DFT results

1. tetragonal Ca2ZnN2 in I4/mmm, No. 139: PET-OMAD-S (machine-learned potential) G_Hill 43.86 GPa, modulus of elasticity (Hill average) 111.9 GPa, ν_VRH 0.276, isotropic aggregate V_P 6.195 km s⁻¹, transverse acoustic velocity v_T in polycrystalline form 3.448 km s⁻¹, Debye temperature from elastic constants 457.3 K
2. MnNi6Ge in Fm-3m: DFT (r2SCAN) net magnetic moment μ 0.80 Bohr magnetons per atom
3. tetragonal Hf3TiRe2Ni2 in P-4m2, No. 115: DFT (r2SCAN) largest site-resolved magnetic moment 0.44 μB, J_s 0.10 T, Fermi-level spin polarization magnitude 10 %, min(E_non-FM) − E_FM 5 meV per magnetic atom
4. zircon-type YPO4: DFT-PBEsol (remark: doubtful) orientationally averaged effective hole mass (harmonic average) 2.750 mₑ
5. TaTl8S in P-3m1: r2SCAN+rVV10 ρ 11.48 g/cm3, energy relative to competing phases 50 meV/atom, atomization energy per atom 3.19 eV/atom, density of states at the Fermi energy 0.51 per eV per atom
6. B1 ScN: DFT-PBEsol ρ 4.397 g/cm3, average nearest-neighbor distance 2.233 Å, cell parameter a 4.466 Å, average distance from the N site to its 6 nearest neighbors 2.233 Å [observed: density 4.21 g/cm³ (cubic, theoretical (fully dense) density), a = 4.509 Å (diffraction)]
7. zinc-blende CdSe, +1.6% isotropic strain within the (001) plane: PBEsol on HSE06 bands+SOC spherically averaged electron mobility μ_n (300 K) 750.5 cm² V⁻¹ s⁻¹, average in-plane electron mobility at 300 K (strain plane) 750.8 cm² V⁻¹ s⁻¹, μ_e at 300 K (⊥ strained plane) 749.9 cm² V⁻¹ s⁻¹, orientation-averaged mobility of holes at 300 K 61.65 cm² V⁻¹ s⁻¹, average hole mobility in the strained plane at 300 K 51.39 cm² V⁻¹ s⁻¹, hole drift mobility perpendicular to the plane of strain (T = 300 K) 82.17 cm² V⁻¹ s⁻¹ [observed: unstrained CdSe (zincblende, F-43m): hole mobility 10 cm²/(V s) (intrinsic); unstrained CdSe (β, F-43m): electron mobility 500 cm²/(V s) (single crystal, 300 K, largest measured, nearly pure)]
8. tetragonal Sc4Pb2C in I4/mmm, No. 139: DFT (r2SCAN) ρ 6.64 g/cm3, energy relative to competing phases -20 meV/atom, density of states at the Fermi energy 0.08 per eV per atom
9. fluorite CdF2, (001) plane strained biaxially by +2.4%, remaining dimensions unchanged: DFT (r2SCAN) average nearest-neighbor distance 2.377 Å, d_min(F–first shell) 2.377 Å, distance from F to its farthest first-shell neighbor 2.377 Å
10. cubic Rb2PtH6 in Fm-3m, No. 225: DFT (r2SCAN) formation enthalpy -0.47 eV/atom
11. cubic CaSi2 in Fm-3m, No. 225: MACE-MPA-0 (machine-learned potential) formation enthalpy 0.54 eV/atom [observed: CaSi2 (C12, R-3m): formation enthalpy -151 kJ/mol, or -0.522 eV/atom (298 K)]
12. rhombohedral NaBeH3 in R-3c, No. 167: hybrid DFT (HSE06) calculated minimum direct band gap 4.36 eV, ρ 0.98 g/cm3, energy relative to competing phases 141 meV/atom
13. rhombohedral LiSr2ReO6 in R-3, No. 148: DFT (r2SCAN) volume per atom 12.2 Å3/atom
14. trigonal Ca2Pr7Cu2Bi9 in P-3, No. 147: DFT-PBE (remark: 4f moments left out) net magnetic moment μ 0.00 Bohr magnetons per atom
15. tetragonal KRh2P2 in I4/mmm, No. 139: DFT (r2SCAN) formation enthalpy -0.85 eV/atom
16. monoclinic Na3Cu4Se4 in C2/m, No. 12: r2SCAN+rVV10 formation enthalpy -0.68 eV/atom
17. rhombohedral LuAl3O6 in R3, No. 146, neutral v(Lu) defect, periodic cell with 40 atoms: hybrid DFT (HSE06) calculated largest energy gap near the Fermi level 4.813 eV, calculated HOMO-LUMO gap 1.413 eV, M_tot per cell 3 μB, maximum site-projected spin moment 0.630 μB
18. rhombohedral ZrTaO3(BO3) in R3, No. 146: r2SCAN+rVV10 frequency of the lowest-lying optical mode 131 cm-1, highest phonon frequency at Γ with the non-analytical term correction 1280 cm-1, combined spectral width of the hyperbolic regions 389 cm-1, wavenumber of the lowest infrared-active vibration 131 cm-1
19. tetragonal NiMn2O6 in P42/mnm, No. 136: r2SCAN+U largest site-resolved magnetic moment 2.47 μB, J_s 0.00 T, min(E_non-FM) − E_FM -22 meV per magnetic atom
20. trigonal Pt2TlS3 in P-3m1, No. 164, (0001) plane strained biaxially by +1.5%, remaining dimensions unchanged: HSE06@PBE calculated lowest direct band-gap energy E_dir 1.658 eV
21. Li3Ba2BiTe3 in Pmm2: r2SCAN+rVV10 net magnetic moment μ 0.00 Bohr magnetons per atom
22. zinc-blende BeTe, -2% [111] uniaxial strain: PW91 volume per atom 22.5 Å3/atom
23. TiCr2H6 in Immm: DFT (r2SCAN) ρ 4.31 g/cm3, energy relative to competing phases 2 meV/atom, atomization energy per atom 3.04 eV/atom, density of states at the Fermi energy 0.28 per eV per atom
24. KAuI3 in C2/m: r2SCAN+rVV10 with independent particles and HSE06's gap (remark: on HSE06's gap) maximum theoretical power conversion efficiency (PCE) of a solar absorber layer 30 nm thick 19.9 %, linear absorption coefficient at a wavelength of 589 nm 41.01 per μm